cuprite (Cu<sub>2</sub>O) was studied in PBE+D3, where its frequency of the lowest Γ-point optical mode (negative values denote imaginary frequencies) equals 55.14 cm⁻¹. C11b Ti<sub>2</sub>Pd was studied in PBEsol (remark: without LO-TO splitting), where its highest optical phonon frequency at Γ equals 315 cm⁻¹. CoNiSi<sub>4</sub> (R-3m) (ε<sub>biax</sub> = -1.6% in the (11-20) plane) was studied in PET-OMAD-S (machine-learned potential), where its ΔE vs. the undeformed cell equals 6.735 meV per atom and its average in-plane normal stress (+ tensile, − compressive) equals -5.306 GPa. Within r²SCAN+rVV10, 3R-MoSe<sub>2</sub> (R3m) is found to have a formation energy from the elements of -0.8 eV/atom. Experimentally, MoSe2 (P63/mmc) has a formation enthalpy of -234.4 kJ/mol (298 K, fluorine combustion calorimetry). SrNbMo<sub>2</sub>Te<sub>3</sub> (Pm) was studied in r2SCAN, where its net spin moment equals 0.0 μB per atom. RuAl<sub>2</sub> (Fddd) was studied in PET-OMAD-S (machine-learned potential), where its cell volume per atom equals 14 Å^3/atom. PaU<sub>2</sub>Se<sub>3</sub>S<sub>3</sub> (P-62m) was studied in r2SCAN, where its max. atomic moment equals 2.29 μ_B, its saturation magnetization equals 0.29 T, its spin polarization ratio at the Fermi energy (absolute value) equals 100 % and its lowest energy among non-FM spin configurations, referenced to FM equals 12 meV per magnetic atom. Within r2SCAN, YbFe4Ge2 (P42/mnm) is found to have a formation energy from the elements of -0.2 eV/atom. Within PBE, rhombohedral Al<sub>4</sub>C<sub>3</sub> is found to have a cell volume per atom of 12 Å^3/atom. Experimentally, it has a volume of 11.42 Å³/atom (diffraction). Within r2SCAN, NaSrAs (P-62m) is found to have a cell volume per atom of 27 Å^3/atom. When it is measured, the volume is 27.04 Å³/atom (diffraction). BeCO<sub>3</sub> (Ama2) was studied in an optimally tuned hybrid (PBE-based), where its calculated direct–fundamental bandgap difference (optimally tuned hybrid functional) equals 0.30 eV, its SR exact-exchange weight from optimal tuning equals 37.6 % and its Wannier function spread (tuning orbital) equals 0.85 Å². Within r2SCAN, ZrSeS2 (P21/m) is found to have an ion-clamped dielectric constant (r²SCAN) of 7.62. Within r²SCAN+U, Ra<sub>11</sub>VO<sub>13</sub> (P4/mmm) (remark: the magnetic order is undecided) is found to have a max. atomic moment of 0.80 μ_B, a saturation magnetization of 0.02 T and a spin polarization ratio at the Fermi energy (absolute value) of 100 %. Within PBE+U, LuGdNi<sub>8</sub>B<sub>2</sub> (P6/mmm) is found to have a largest local spin magnetic moment μ<sub>spin</sub> of 6.900 μ_B. CsTlBr<sub>4</sub> (I4<sub>1</sub>/a) was studied in r²SCAN+rVV10, where its mass per unit volume equals 4.48 g/cm³, its energy relative to competing phases equals 35 meV per atom and its cohesive energy equals 2.60 eV/atom. Within PBE, LaIr5 (P6/mmm) is found to have a mass per unit volume of 16.82 g/cm³, an energy relative to competing phases of 84 meV per atom, a cohesive energy of 7.09 eV/atom and a density of states at the Fermi energy of 1.35 per eV per atom. Within HSE06, ThZnSbP (P3m1) is found to have a net spin moment of 0.0 μB per atom. Within MACE-MPA-0 (machine-learned potential), V3Co (Pm-3n) is found to have a frequency of the lowest Γ-point optical mode (negative values denote imaginary frequencies) of 73.37 cm⁻¹. Within PBEsol, hexagonal LiI is found to have a cell volume per atom of 32 Å^3/atom. Experimentally, LiI (Fm-3m) has a volume of 27.00 Å³/atom (diffraction). alpha-LiBi was studied in PET-OMAD-S (machine-learned potential), where its cell volume per atom equals 23 Å^3/atom. Within HSE06@PBE, zinc blende ZnS (F-43m) (at 7.5 gigapascals) is found to have a calculated minimum vertical band gap of 3.838 eV. In experiments on ZnS (sphalerite, F-43m) at ambient pressure, the band gap is 3.6 eV. Within r2SCAN, ScPt<sub>5</sub>P (P4/mmm) is found to have a net spin moment of 0.0 μB per atom. KCu<sub>2</sub>AuF<sub>8</sub> (C2/m) was studied in r2SCAN, where its net spin moment equals 0.0 μB per atom. wurtzite BeS was studied in r2SCAN, where its m<sub>e</sub>* equals 0.42 m₀.